Simulation summary

ZrNbCN [P4/mmm] | DFT-PBEsol | entropy at 298.15 K 72.40 J/(mol K)
tetragonal Bi2O2Se [I4/mmm, #139], at 10 GPa | DFT-PBEsol | entropy at 298.15 K 151.90 J/(mol K) [experimental value: Bi2O2Se (I4/mmm): standard entropy 179.9 J/(mol K) (298 K, temperature dependence of measured decomposition pressure)]